ZnVSi2O6 (space group C2/c) by r²SCAN+U shifted to the HSE06 gap => computed E$_{onset}$ − E$_g$ 1.64 eV, direct-transition absorption onset at α = 10 × 10⁴ cm⁻¹ 5.79 eV, absorption coefficient at 589 nm from direct transitions 0.00 per μm, η$_{max}$ of an ideal 0.5 μm thick solar cell (direct transitions only) 2.2 %
cubic NS$_2$ (space group Im$\bar{3}$, #204) by LDA (remark: doubtful: the gap is so narrow that the bands may be crossed or inverted) => computed minimum direct band gap 0.257 eV
orthorhombic PtGd (space group Pnma, #62) by MACE-MPA-0 (a learned potential that was trained on PBE), at its own relaxed structure and not DFT's => cell volume per atom 22.9 Å³ per atom [measured: volume = 22.25 Å³/atom (diffraction)]
rhombohedral GaNaCs$_2$F$_6$ (space group R$\bar{3}$m, #166) by r2SCAN => average atomic basin volume of cesium from Bader analysis 32.4 Å^3, average atomic basin volume of sodium from Bader analysis 8.0 Å^3, average atomic basin volume of gallium from Bader analysis 6.5 Å^3, average atomic basin volume of fluorine from Bader analysis 14.9 Å^3
SrNi2Ge (space group P63/mmc) by r2SCAN => formation energy -0.41 eV per atom
Pd8Al2Sb (space group C2/m) by r2SCAN => shear modulus G 37.7 GPa, modulus of elasticity in tension 104 GPa, Poisson's ratio ν 0.38, density ρ 10.1 g/cm^3, incompressibility K 138 GPa, Ranganathan–Ostoja-Starzewski anisotropy index 1.0
wolframite-type iron(III) niobate, temp. 600 K by r²SCAN+U => phonon frequency below which 50% of the heat is carried 89 1/cm, phonon frequency below which 90% of the heat is carried 304 1/cm
monoclinic In$_2$Ag$_2$S$_3$Se (space group C2, #5) by PET-MAD-S 1.6 (machine-learned potential) => lowest optical-branch frequency at the BZ center (negative for an imaginary mode) 14.04 1/cm
tetragonal Sr$_5$Sb$_3$O (space group I4/mcm, #140) by HSE06 => magnitude of the largest Sb magnetic moment within atomic spheres 0.21 μB
Li2BaCaP2 (space group P-3m1), at 300 K by r2SCAN => lattice thermal conductivity 1.6 W/mK, monoisotopic lattice thermal conductivity 1.6 W/mK, phonon thermal conductivity κ$_{ph}$ in grains of size 100 nm 1.2 W/mK, phonon thermal diffusivity 0.93 mm²/s, ρc_v 1.68 MJ/(m³ K), mode-heat-capacity-weighted average anharmonic linewidth as a percentage of frequency 5.1
monoclinic IrNa$_2$SiO$_6$ (space group P2$_1$/c, #14) by HSE06 => maximum local magnetic moment 1.10 μB, magnetization 0.00 T, E(lowest non-FM order) − E(FM) -97 meV per magnetic atom
rutile TiO2 (space group P42/mnm), Ag on Ti's site by r²SCAN with HSE06 band edges => unpaired-spin count for q = +1 0.00, unpaired-spin count for q = 0 1, unpaired-spin count for q = -2 1, unpaired-spin count for q = -3 0.00
tetragonal MnCr$_3$Ta$_4$ (space group P4/mmm, #123) by r2SCAN => bulk modulus B 218 GPa
rhombohedral Al$_6$InSb$_7$ (space group R3m, #160), neutral vacancy on the Sb sublattice (site 6 of 7), 42-atom simulation cell by PBEsol (remark: doubtful) => net spin magnetic moment per cell 0.331 μB, maximum site-projected spin moment 0.042 μB
double perovskite IrLa$_2$NaO$_6$(010) slab, top layer O, then O and La by r2SCAN => displacement of surface oxygen atoms away from the middle of the slab -0.19 Å
rhombohedral PdIrRh$_2$ (space group R$\bar{3}$m, #166) by r2SCAN => width of the hyperbolic frequency range 0.00 eV, mean imaginary dielectric constant ε₂ due to interband transitions at wavelengths of 800 to 2500 nm 98